Computed values

When c-BN(001) contacted by Ti5Sn3 is calculated with r2SCAN with HSE06 band edges (remark: this method failed its lab check), the n-type SBH is 2.75 eV and the p-type SBH is 3.03 eV.
When electrons in Ca2CdP2 (space group Cmc21) is calculated with r2SCAN+SOC, the Seebeck coefficient S at T = 600 K and doping concentration 1e+18 cm⁻³ is -603 μV/K, the Seebeck coefficient S at T = 600 K and doping concentration 1e+19 cm⁻³ is -407 μV/K, the Seebeck coefficient S at T = 600 K and doping concentration 1e+20 cm⁻³ is -224 μV/K and the Seebeck coefficient S at T = 600 K and doping concentration 1e+21 cm⁻³ is -83 μV/K.
When La2CoPt3Ge4 (space group P-4m2) is calculated with r2SCAN, the elastic shear modulus is 50.7 GPa, the Young's modulus of elasticity is 134 GPa, the negative ratio of transverse to axial strain is 0.33, the density ρ is 10.6 g/cm3, the incompressibility K is 128 GPa and the universal anisotropy index A^U is 0.43.
We ran r2SCAN on RhPt2Al4 (space group R-3m, No. 166) and found that its mean atomic volume is 15.1 Å³ per atom.
When BiInWSe5 (space group P2_1/c, No. 14) is calculated with r2SCAN+rVV10, the ΔEf is -0.54 eV atom⁻¹.
When BiBO3 (space group R-3c, No. 167) is calculated with r2SCAN shifted to the HSE06 gap+SOC, the n(0) is 2.17, the ε_inf is 4.72, the refractive index at 589 nm is 2.27, the static electronic birefringence is 0.057, the birefringence value (Δn) at λ = 589 nm is 0.061 and the Abbe number is 14.
When a defect pair of a zirconium vacancy and an interstitial hydrogen atom in ordered Hf0.5Zr0.5O2 (space group Pc, No. 7) (atomically ordered alloy) is calculated with r2SCAN (remark: v_Zr can rearrange into a lower defect), the binding energy (energy cost of separating the pair) for V_Zr^{2-} + H_i^{+} ⇌ (V_Zr–H_i)^{-} is 1.73 eV and the binding energy (energy cost of separating the pair) for V_Zr^{4-} + H_i^{+} ⇌ (V_Zr–H_i)^{3-} is 2.27 eV.
We ran PBEsol+DMFT on Ca2Mn3AgGe4 (space group C222, No. 21) and found that its largest long-lived d-shell local moment in the paramagnetic state is 3.464 μ_B and its largest instantaneous d-shell magnetic moment is 3.620 μ_B.
We ran r2SCAN+rVV10 on TaSbS4 (space group P2/m, No. 10) and found that its electric field gradient Vzz at Ta is -18.5 ×10²¹ V/m², its EFG asymmetry (Ta) is 0.28, its Ta NQCC (absolute value) is 1417 MHz, its highest ν_NQR(Ta) is 301 MHz, its electric field gradient Vzz at Sb is 4.16 ×10²¹ V/m² and its EFG asymmetry (Sb) is 0.37.
We ran r2SCAN on ScRh2Ge2 (space group I4/mmm, No. 139) and found that its CIE L* is 76, its color coordinate a* is 3, its CIELAB yellow-blue coordinate b* is 4 and its CIELAB chroma is 5.
We ran r2SCAN on TaPt14Cu (space group P4/mmm, No. 123) and found that its electric field gradient Vzz at Ta is -5.07 ×10²¹ V/m², its EFG asymmetry (Ta) is 0.00, its Ta NQCC (absolute value) is 389 MHz, its highest ν_NQR(Ta) is 83.3 MHz, its electric field gradient Vzz at Cu is 1.02 ×10²¹ V/m² and its EFG asymmetry (Cu) is 0.00.
When BeF2 (space group I41/a) is calculated with an optimally tuned hybrid (PBE-based), the computed lowest direct band gap minus fundamental band gap from the optimally tuned hybrid is 0.00 eV, the optimally tuned short-range exact-exchange fraction is 50.6 % and the Wannier function spread (tuning orbital) is 0.53 Å².
When BaSbP (space group P2_1/m, No. 11) is calculated with r2SCAN+rVV10, the density of states at the Fermi energy including spin-orbit interaction is 0.30 per eV per atom.
We ran r2SCAN on LiMgPdSn-type TiFeCoAl and found that its phonon cut-off frequency ν_max is 441 cm-1, its maximum longitudinal phonon frequency at the Gamma point is 388 cm-1, its average phonon frequency is 278 cm-1, its Debye temperature from the mean phonon frequency is 533 K, its largest phonon band gap is 20 cm-1 and its zero-point vibrational energy is 51.7 meV/atom.
We ran r2SCAN on In7PAs4Sb2 (space group P1, No. 1) and found that its a-axis lattice constant is 4.388 angstrom, its unit-cell edge length b is 9.796 angstrom and its c is 10.76 angstrom.
When ordered AgGa1.5Al0.5 (space group C2/m, No. 12) is calculated with r2SCAN, the Im ε_inter at ħω = 3 eV is 13 and the Im ε_inter at ħω = 5 eV is 2.9.
When SiC (3-layer polytype, F-43m) is measured, the highest zone-centre phonon is 795 cm⁻¹ (Raman). We ran Tersoff (force field) on 2H-SiC (space group P63mc) (remark: without LO-TO splitting) and found that its maximum zone-center phonon frequency (no LO-TO splitting) is 990 cm-1.
We ran HSE06 on FrCuCm2S4 (space group Cmcm, No. 63) and found that its computed minimum direct energy gap is 1.96 eV and its computed band gap including spin-orbit coupling is 1.90 eV.
We ran r2SCAN on a (110) slab of WRu2Zn (space group P4/mmm, No. 123) (8.6 Å thick layer) and found that its near-Fermi-level density of states (DOS, window half-width ≈ 0.2 eV) is 0.589 states/eV per atom.
When infinite-layer SrCuO2 (space group P4/mmm) is calculated with r2SCAN, the pressure derivative of the highest mode frequency is 7.3 cm-1/GPa, the Grüneisen parameter of the highest-frequency mode is 1.68, the min. Grüneisen γ (modes ≥ 50 cm-1) is 1.39 and the B is 118 GPa.
We ran r2SCAN+SOC on holes in the valence band of Y2Si2O7 (space group P2_1/m, No. 11) (remark: The holes are so heavy that they may hop rather than move in bands, which the calculation assumes) and found that its Seebeck coefficient S at T = 900 K and doping concentration 1e+18 cm⁻³ is 823 μV/K, its Seebeck coefficient S at T = 900 K and doping concentration 1e+19 cm⁻³ is 624 μV/K, its Seebeck coefficient S at T = 900 K and doping concentration 1e+20 cm⁻³ is 426 μV/K and its Seebeck coefficient S at T = 900 K and doping concentration 1e+21 cm⁻³ is 228 μV/K.
We ran HSE06+SOC on holes in the valence band of ordered In0.5Ga1.5O3 (space group Cm, No. 8) and found that its Seebeck coefficient S at T = 300 K and doping concentration 1e+18 cm⁻³ is 701 μV/K, its Seebeck coefficient S at T = 300 K and doping concentration 1e+19 cm⁻³ is 503 μV/K, its Seebeck coefficient S at T = 300 K and doping concentration 1e+20 cm⁻³ is 304 μV/K and its Seebeck coefficient S at T = 300 K and doping concentration 1e+21 cm⁻³ is 106 μV/K.
We ran r2SCAN+rVV10 on Hf2Ge(211) on RbTbS2(0001) (remark: this method failed a lab check: work of separation) and found that its ideal work of separation is 0.290 J m-2.
We ran HSE06 on TiHfCr (space group Imma, No. 74) and found that its ΔEf is 0.49 eV atom⁻¹.